Calculated properties

PBE gives face-centered cubic Ag (at a pressure of 4.5 GPa) (remark: doubtful) a N(E) within ~0.2 eV of EF of 0.257 states/eV per atom.

r2SCAN gives monoclinic Zn₃Sn₃As₂P₄ [Cm] an energy relative to competing phases of 55 meV atom⁻¹.

PW91 predicts that B1 NaI has a calculated E_gap of 3.79 eV. Measurements on NaI (Fm-3m) find a band gap of 5.89 eV.

PBE predicts that trigonal ordered Mg₀.₅Zn₀.₅Se [P3m1] has a direction-averaged hole mass mh (harmonic mean) of 0.345 mₑ.

LDA predicts that orthorhombic TiSe₂ [Pbcn] (remark: doubtful: it includes the strain energy of another functional's geometry) has a heat of formation of -1.04 eV atom⁻¹.

PBEsol predicts that orthorhombic Ti₃O [Fddd] has a mass density of 5.03 g/cm³ and a DOS at the Fermi level of 0.78 per eV per atom.

PET-OMAD-S (machine-learned potential) gives rhombohedral ordered Hg₀.₅Zn₀.₅Te [R3m] a lowest optical-branch frequency at the BZ center (negative for an imaginary mode) of 24.51 cm-1.

PBEsol predicts that B1 RbBr has an a-axis lattice constant of 6.847 Å, a mass density of 3.421 g/cm³, a mean nearest-neighbour distance of 3.424 Å, a minimum first-shell distance around Br of 3.424 Å and a first-shell Br bond distance (max.) of 3.424 Å. Experiment gives it a = 6.868 Å (NaCl structure, x-ray diffraction) and a density of 3.35 g/cm³ (single crystal, 300 K).

PET-OMAD-S (machine-learned potential) predicts that KO3Br [R3m] has a bulk modulus of 18 GPa. In the lab, KO3Br (R3m) shows a bulk modulus of 18.8 GPa (powder, high-pressure X-ray diffraction).

PET-OMAD-S (machine-learned potential) gives LiPtAl2 [Fm-3m] a polycrystalline longitudinal sound velocity of 4.928 km/s, a vt (polycrystal) of 2.545 km/s and a Debye temperature from elastic wave velocities of 354.1 K.

r2SCAN predicts that Ta [Im-3m] has a N(E) within ~0.4 eV of EF of 1.234 states/eV per atom, a polarization-averaged intraband plasma energy of 8.859 eV and a mean ρ0 × λ over crystal directions of 4.329 10⁻¹⁶ Ω m². Experimentally, it has a plasma energy of 7.2 eV (295 K, Drude fit).

PBE predicts that tetragonal Hf₂Zr₂Cu [I4/mmm] (non-spin-polarized) has a mass density of 9.74 g/cm³, a crystal binding energy relative to isolated atoms of 5.81 eV atom⁻¹ and a DOS at the Fermi level of 1.04 per eV per atom.

PBEsol predicts that fcc Al has a bulk modulus of 83 GPa. Experiment gives it a bulk modulus of 72 GPa (approximate value).

r2SCAN gives Ba2Ir3Ag [R-3m] a max. atomic moment of 0.49 μB, a μ_0M_s of 0.00 T, a Fermi-level spin polarization magnitude of 0.0 % and an energy gain of the FM state over the most stable alternative spin configuration of -2 meV per magnetic atom.

HSE06@PBE gives zincblende BP [F4̄3m] (+1% [111] uniaxial strain) a calculated smallest direct gap of 4.144 eV. Experiment gives BP (F-43m) a smallest direct gap of 4.25 eV (film, photo- and electroreflectance).

PBE predicts that tetragonal Ti₂Cd [I4/mmm] has a mass density of 6.23 g/cm³, an energy relative to competing phases of -35 meV atom⁻¹, a crystal binding energy relative to isolated atoms of 3.85 eV atom⁻¹ and a DOS at the Fermi level of 0.67 per eV per atom.

PBEsol predicts that B1 MgS (+2% [001] uniaxial strain) has a bulk modulus of 74 GPa. Experimentally, unstrained MgS (Fm-3m) has a bulk modulus of 78.9 GPa.

r2SCAN predicts that Co3BeP2 [P21] (no spin) has an atomic volume of 9.9 A^3/atom.

HSE06 predicts that triclinic Cd₃V₂O₈ [P1̄] has a calculated direct band gap of 4.14 eV.

PBEsol gives tetragonal TlInS₂ [I4/mcm] a mass density of 6.427 g/cm³, a mean nearest-neighbour distance of 2.698 Å, an a-axis lattice constant of 7.732 Å, a c-axis lattice parameter of 6.627 Å and a min. NN distance for In of 2.493 Å.

r2SCAN+D4 gives kermesite (Sb₂OS₂) a mass density of 4.80 g/cm³. As measured, it has a density of 4.68 g/cm³ (kermesite, specific gravity).

r2SCAN+D4 predicts that monoclinic Hf(CN₂)₂ [P2/m] has a magnetization M of 0.00 μB/atom.

r2SCAN+rVV10 gives monoclinic CsPbScO₄ [P2₁/m] a shear modulus of 25 GPa and a tensile modulus of 65 GPa.

PBE predicts that antifluorite Na₂Se [Fm3̄m] has a calculated E_gap of 2.11 eV.